Computed values

At the r²SCAN level, tantalum-niobium-aluminum glass (59 at.% Ta, 23 at.% Nb and 18 at.% Al) (remark: a learned potential made the glass; some cells are partly ordered; this method failed its lab check) shows a total thermal conductivity (600 K) of 10.6 W/(m K).

At the r²SCAN level, tetragonal Cs$_{2}$UO$_{4}$ (cesium monouranate) (space group No. 139) shows an electron density of states mass of 49 m_e, an effective density of conduction states at 300 K of 8.7e+21 per cm³, a distance to the next conduction band of 0.07 eV, a hole mass of 2.0 m_e, a hole density of states mass of 2.1 m_e and an effective density of valence states at 300 K of 7.7e+19 per cm³.

At the r²SCAN level, Ni3Sn-type Mn$_{3}$Sn (remark: metallic, and in good metals electrons carry most of the heat) shows a bulk over shear modulus of 1.58, a longitudinal sound speed of 4.45 km/s, a transverse sound speed of 2.61 km/s, a mean sound speed of 2.89 km/s, a Debye temperature of 338 K and a minimum lattice thermal conductivity of 0.83 W/(m K).

At the r²SCAN level, ScAm2NbO6 (space group P21/c) shows a sizes of spin moments (with spin-orbit coupling, Am) of 5.78 μB.

According to r²SCAN, tetragonal ErBi$_{2}$O$_{4}$I (space group No. 123) has a volume of 18.3 Å³ per atom. Experimentally, it has a volume of 18.07 Å³/atom (diffraction).

At the r²SCAN level, monoclinic Mg$_{12}$Zn$_{2}$In$_{5}$ (space group No. 12) shows a formation energy of -0.05 eV per atom.

At the r²SCAN level, orthorhombic AcPt$_{2}$Pb (space group No. 51) shows a states at the Fermi level of 0.35 per eV per atom.

According to r²SCAN with HSE06 band edges, a nitrogen-for-oxygen substitution in rhombohedral Ba$_{2}$MgB$_{6}$O$_{12}$ (space group No. 148) (Wyckoff site 18f, x = 0.05, y = 0.22, z = 0.41) has an emission width at 300 K (electron capture at charge 0) of 0.95 eV.

According to r²SCAN, orthorhombic MgNiGe (space group No. 62) has a reflectance (450 nm) of 42 %, a reflectance (550 nm) of 51 %, a reflectance (633 nm) of 59 % and a reflectance (650 nm) of 59 %.

At the r²SCAN and r²SCAN+rVV10 level, BiCu2GaSe4 (space group I-42m) shows a highest polar longitudinal frequency of 246 cm-1.

At the r²SCAN level, a (110)-oriented surface of cubic Hf$_{6}$Rh$_{7}$Al$_{16}$ (space group No. 225) (terminated by a half layer of Al, with Hf$_{2}$Rh$_{3}$Al$_{8}$ beneath) shows a work function of 4.39 eV.

According to r²SCAN + SOC, holes in monoclinic ordered GeTe$_{0.8}$Se$_{0.2}$ (space group No. 12) (remark: The undoped crystal's own electrons and holes change the coefficient by 10 μV/K or more up to 10¹⁸ per cm³ at 300 K, up to 10¹⁹ at 600 K and up to 10²⁰ at 900 K, and the second set's often at heavier doping and lower temperature too. Those values hang on the gap, and on giving electrons and holes the same relaxation time. r2SCAN usually makes a gap too narrow. HSE06 gives these bands a gap of 0.28 eV) has a highest power factor over relaxation time (300 K) of 27 ×10¹⁰ W/(m K² s), a highest power factor over relaxation time (600 K) of 77 ×10¹⁰ W/(m K² s) and a highest power factor over relaxation time (900 K) of 130 ×10¹⁰ W/(m K² s).

According to r²SCAN, rhombohedral SrHgO$_{2}$ (space group No. 166) has a bulk modulus of 63 GPa.

According to r²SCAN, Ag5Al (space group P-62m) has an absorption of a small sphere in water (400 to 700 nm) of 24 μm²/μm³ and an absorption of a small sphere in water (700 to 1350 nm) of 1.9 μm²/μm³.

At the r²SCAN + SOC level, Cd5ZnO6 (space group C2/m) (remark: The undoped crystal's own electrons and holes change the coefficient by 10 μV/K or more up to 10¹⁹ per cm³ at 300 K, up to 10²⁰ at 600 K and up to 10²⁰ at 900 K, and the second set's often at heavier doping and lower temperature too. Those values, of which some even have their sign reversed, hang on the gap, and on giving electrons and holes the same relaxation time. r2SCAN usually makes a gap too narrow. HSE06 gives these bands a gap of 1.02 eV) shows a undoped Seebeck coefficient with scattering by density of states (300 K) of -265 μV/K, a undoped Seebeck coefficient with scattering by density of states (600 K) of -128 μV/K and a undoped Seebeck coefficient with scattering by density of states (900 K) of -94 μV/K.

According to HSE, holes in orthorhombic DySBr (space group No. 59) has a Seebeck coefficient at 900 K (doping 1e+18 per cm³) of 673 μV/K, a Seebeck coefficient at 900 K (doping 1e+19 per cm³) of 475 μV/K, a Seebeck coefficient at 900 K (doping 1e+20 per cm³) of 283 μV/K and a Seebeck coefficient at 900 K (doping 1e+21 per cm³) of 135 μV/K.

According to r²SCAN+rVV10, trigonal TiSnS$_{2}$ (space group No. 156) has an electrons per atom (filled shells, Ti 3d) of 2.8, a band centre from the Fermi level (filled shells, Ti 3d) of -3.37 eV, an electrons per atom (filled shells, Sn 5s) of 1.7, a band centre from the Fermi level (filled shells, Sn 5s) of -6.47 eV, an electrons per atom (filled shells, Sn 5p) of 2.0 and an electrons per atom (filled shells, S 3p) of 4.6.

At the r²SCAN level, a self-trapped hole in FeGa3 (space group P42/mnm) (remark: no self-trapped carrier was found) shows a trapping energy of 0.00 eV.

According to PET-OMat-S (machine-learned potential), rhombohedral Al$_{7}$N$_{3}$Sb$_{4}$ (space group No. 146) (at the lattice parameters of Ga$_{7}$N$_{3}$Sb$_{4}$) has a lowest optical phonon at the zone centre (negative if imaginary) of 83.81 cm⁻¹.

According to vdW-DF2, tetragonal TlSe (space group I4/mcm) has a formation energy of -0.29 eV per atom. In the lab, it shows a formation enthalpy of -61.1 kJ/mol (tetragonal, 298 K).

According to r²SCAN, Zr2ZnN (space group P63/mmc) has a density of 6.67 g/cm³, an energy above competing phases of 113 meV/atom, a cohesive energy of 5.47 eV/atom and a states at Fermi level of 0.38 per eV per atom.

At the GGA-PBEsol level, orthorhombic ordered Ga$_{0.4}$Al$_{0.6}$As$_{0.6}$Sb$_{0.4}$ (space group No. 44) shows a lowest optical phonon at the zone centre (negative if imaginary) of 48.62 cm⁻¹.

According to a search for surface states (r²SCAN), Ag2GeBr4 (space group Cm) has a calculated semilocal surface band gap of 1.55 eV.

According to HSE, La2Bi12O14(TeO3)4TeSe2 (space group Fmm2) has a calculated band gap of 1.20 eV.